Computed values

Mg4ZnS2SeTe2 [Cm]
functional: PBEsol
average electronic part of the relative permittivity: 5.503
n_∞ (orientational average): 2.346

RbPbI3 [Pnma]
functional: r²SCAN
average electronic part of the relative permittivity: 4.398
n_∞ (orientational average): 2.097
measured: RbPbI3 (Pnma): electronic permittivity = 4.82 (film, refractive index from interference)

Fr2ScInCl6 (francium scandium indium chloride) [Fm-3m]
functional: PBEsol
average electronic part of the relative permittivity: 3.633
n_∞ (orientational average): 1.906
optical birefringence (extraordinary minus ordinary): 0.000

CdHOF [Pmn21]
functional: PBEsol
average electronic part of the relative permittivity: 3.209
n_∞ (orientational average): 1.791

Cs4Rb2OTe2 [C2/m]
functional: r²SCAN
average electronic part of the relative permittivity: 3.927
n_∞ (orientational average): 1.982

SbInS3 [R3c]
functional: PBEsol
remark: doubtful
average electronic part of the relative permittivity: 11.74
n_∞ (orientational average): 3.426

CsH2SI [Pmma]
functional: r²SCAN
average electronic part of the relative permittivity: 2.580
n_∞ (orientational average): 1.606

HfTiO4 [P-421m], +0.5% biaxial strain in the (001) plane
functional: PBEsol
average electronic part of the relative permittivity: 6.136
n_∞ (orientational average): 2.477
optical birefringence (extraordinary minus ordinary): 0.148
measured: HfTiO4 (orthorhombic, Pbcn): refractive index = 2.2 (film, at 550 nm, annealed, XPS Hf:Ti 0.38:0.62)

BaPbO3 [R-3]
functional: PBEsol
average electronic part of the relative permittivity: 4.958
n_∞ (orientational average): 2.227

Ba2LaNbO6 (barium lanthanum niobium oxide) [R-3], biaxial ε_∥ = -0.8%, (0001) plane
functional: GAM
average electronic part of the relative permittivity: 4.804
n_∞ (orientational average): 2.192
optical birefringence (extraordinary minus ordinary): -0.023

Rb2Sc2F4Br3Cl [I4mm]
functional: r2SCAN+D3(BJ)
average electronic part of the relative permittivity: 2.773
n_∞ (orientational average): 1.665
optical birefringence (extraordinary minus ordinary): 0.170

Ba5Sb2P2 [Cc]
functional: r²SCAN
remark: doubtful
average electronic part of the relative permittivity: 8.805
n_∞ (orientational average): 2.967